Computed values

r²SCAN predicts that LiLu$_2$OsO$_6$ (P2$_1$/c, #14) has an average QTAIM charge of Li of 0.90 e, an average QTAIM charge of Lu of 2.22 e, an average QTAIM charge of Os of 2.26 e and an average QTAIM charge of O of -1.27 e.
r2SCAN+rVV10 gives MnSbTe2I (C2/m) a main component V$_{zz}$ of the EFG tensor at Sb of -13.7 ×10²¹ V/m², a Sb-site field-gradient asymmetry parameter of 0.10, a magnitude of the Sb quadrupole coupling constant of 180 MHz, a highest Sb NQR frequency of 53.8 MHz, a main component V$_{zz}$ of the EFG tensor at I of -17.0 ×10²¹ V/m² and an I-site field-gradient asymmetry parameter of 0.39.
r2SCAN+rVV10 predicts that Cu$_2$As$_4$S$_3$Cl$_2$ (P2$_1$/m, #11) has an incompressibility of 25 GPa.
r2SCAN+rVV10 predicts that Cmcm CrB(010) on Pm-3m TmAu(110) has an interface separation energy of 3.54 J/m², a minimum atom–atom distance between film and substrate of 2.51 angstrom and a contact potential difference Φ(film) − Φ(substrate) of 0.57 eV.
r2SCAN+rVV10 predicts that the Cu(001)–NbSi$_2$(11−21) (C40 type) interface has a work of interfacial separation per unit area of 3.12 J/m², a W$_{adh}$ (upper limit 2 × metal surface energy) of 3.12 J/m², a θ$_c$ of 57 deg and an interfacial separation of 1.72 angstrom.
r2SCAN+U gives RbCrPuO$_6$ (P2$_1$, #4) an enthalpy of formation of -2.35 eV/atom.
r²SCAN gives Mg$_{14}$FeBi (P-6m2, #187) a Fe 3d contribution to N(E$_F$) in states per eV per Fe atom of 1.25, a Bi 6s contribution to N(E$_F$) in states per eV per Bi atom of 0.011 and a Bi 6p contribution to N(E$_F$) in states per eV per Bi atom of 0.41.
r2SCAN+rVV10 gives Pnma Sr2Sn(100) on Pca21 ZrO2(100) an interface separation energy of 0.887 J/m², a minimum atom–atom distance between film and substrate of 2.42 angstrom and an interface dipole of -1.28 eV.
LDA gives Ga4SiGe3O14 (R-3m) a theoretical lowest direct bandgap of 1.055 eV.
r²SCAN predicts that Ba$_2$Ir$_2$Ga (C2/c, #15) has a Ba 5d contribution to N(E$_F$) in states per eV per Ba atom of 0.25, an Ir 5d contribution to N(E$_F$) in states per eV per Ir atom of 0.37, a Ga 4s contribution to N(E$_F$) in states per eV per Ga atom of 0.055 and a Ga 4p contribution to N(E$_F$) in states per eV per Ga atom of 0.54.
GGA-PBEsol predicts that InP has a volume per atom of 25.4 Å^3/atom. Experiment gives it a volume of 25.27 Å³/atom (diffraction).
r2SCAN+rVV10 gives C$_{18}$H$_{14}$F$_4$I$_2$N$_2$S$_2$ (P-1, #2) a C$_{11}$ of 16.2 GPa, a C$_{12}$ of 2.2 GPa, a C$_{13}$ of 5.3 GPa, a C$_{22}$ of 18.8 GPa, a C$_{23}$ of 8.6 GPa and a C$_{33}$ of 22.1 GPa.
r²SCAN predicts that rock-salt AgBr has a vibrational Helmholtz free energy at 50 K of 11 meV atom⁻¹, a vibrational Helmholtz free energy at 100 K of 1 meV atom⁻¹, a vibrational Helmholtz free energy at 200 K of -37 meV atom⁻¹, a vibrational Helmholtz free energy at 298 K of -86 meV atom⁻¹, a vibrational Helmholtz free energy at 600 K of -282 meV atom⁻¹ and a vibrational Helmholtz free energy at 1000 K of -602 meV atom⁻¹.
r²SCAN predicts that Ta$_2$NbRu (P4/mmm, #123) has a N(E$_F$) including spin-orbit coupling of 0.45 per eV per atom and a cohesive energy with SOC of 7.19 eV/atom.
r2SCAN+SOC predicts that Zr$_2$Ni$_2$InSb (I-42d, #122) (remark: The undoped crystal's own electrons and holes change the coefficient by 10 μV/K or more up to 10¹⁹ per cm³ at 600 K and up to 10²⁰ at 900 K, and the second set's often at heavier doping and lower temperature too. Those values, of which some even have their sign reversed, hang on the gap, and on giving electrons and holes the same relaxation time. HSE06 gives these bands a gap of 0.58 eV) has a S$_a$ (undoped, 300 K) of -258 uV/K, a S$_a$ (undoped, 600 K) of -162 uV/K, a S$_a$ (undoped, 900 K) of -155 uV/K, an intrinsic c-axis thermopower at 300 K of -697 uV/K, an intrinsic c-axis thermopower at 600 K of -436 uV/K and an intrinsic c-axis thermopower at 900 K of -330 uV/K.
HSE06+D3(BJ) gives C$_9$H$_9$ClO$_3$ (P2$_1$, #4) (at 1 gigapascals) a theoretical lowest direct bandgap of 4.244 eV and a harmonic mean of the directional hole effective masses of 2.159 m₀.